Si2O (P63/mmc) by r²SCAN+D4 -> shear modulus μ 55 GPa, E 139 GPa
PtAl$_4$B (I4$_1$/amd, tetragonal) by DFT-r2SCAN -> shear modulus μ 66.6 GPa, E 172 GPa, Poisson's ratio σ 0.29, crystal density 5.74 g/cm^3, K 134 GPa, universal anisotropic index 0.23
ZrCuGa$_2$ (P4/mmm, tetragonal) by DFT-r2SCAN -> shear modulus μ 71.8 GPa, E 180 GPa, Poisson's ratio σ 0.25, crystal density 7.64 g/cm^3, K 122 GPa, universal anisotropic index 0.16
Y$_5$Rh$_4$Au (P4/mmm, tetragonal) by DFT-r2SCAN -> shear modulus μ 36.6 GPa, E 98.9 GPa, Poisson's ratio σ 0.35, crystal density 8.50 g/cm^3, K 111 GPa, universal anisotropic index 0.13
Fe$_3$Rh$_4$Ge (P4/mmm, tetragonal) by DFT-r2SCAN -> shear modulus μ 86.6 GPa, E 229 GPa, Poisson's ratio σ 0.33, crystal density 10.1 g/cm^3, K 219 GPa, universal anisotropic index 1.1
pyrite-type zinc disulfide by DFT-r2SCAN -> shear modulus μ 41 GPa, E 105 GPa
antifluorite Mg2Sn (Fm-3m) by DFT-r2SCAN -> shear modulus μ 36.5 GPa, E 86.6 GPa, Poisson's ratio σ 0.19, crystal density 3.60 g/cm^3, K 46.1 GPa, universal anisotropic index 0.07 [measured: shear modulus 34.2 GPa (single crystal, isotropic average of measured single-crystal elastic constants), density 3.53 g/cm³ (antifluorite), bulk modulus 41 GPa]
SrZn$_3$Al$_4$ (P4/mmm, tetragonal) by DFT-r2SCAN -> shear modulus μ 45.5 GPa, E 111 GPa, Poisson's ratio σ 0.22, crystal density 4.23 g/cm^3, K 67.3 GPa, universal anisotropic index 0.15